Calculated properties

perovskite LaNiO<sub>3</sub> (R-3c, no. 167) by r2SCAN+DMFT at 600 K, paramagnetic => largest instantaneous local moment along one axis by DMFT 1.33 μB, paramagnet's largest lasting local moment along one axis by DMFT 0.50 μB, gap of the paramagnet by DMFT 0.0 eV [expt.: band gap 0 eV (a metal, no gap)]
triclinic BaLaCoRuO<sub>6</sub> (P-1, no. 2) by PBEsol+DMFT at 600 K, paramagnetic => largest instantaneous local moment along one axis by DMFT 2.83 μB, paramagnet's largest lasting local moment along one axis by DMFT 2.80 μB, gap of the paramagnet by DMFT 1.1 eV